ZrS2 in P63mc by r2SCAN+rVV10 → shear modulus μ 22.2 GPa, elastic modulus (E) 55.3 GPa, Poisson's ratio 0.25, mass density 3.72 g/cm^3, bulk modulus 27.9 GPa, universal elastic anisotropy (AU) 7.9; vs experiment: ZrS2 (P-3m1): density 3.82 g/cm³ (pycnometry), bulk modulus 32.7 GPa (powder, synchrotron XRD without pressure medium)
Sc6WO12 in R-3, at 300 K by r²SCAN → frequency ω at which the normalized cumulative κL reaches 50% 66 cm^-1, frequency ω at which the normalized cumulative κL reaches 90% 223 cm^-1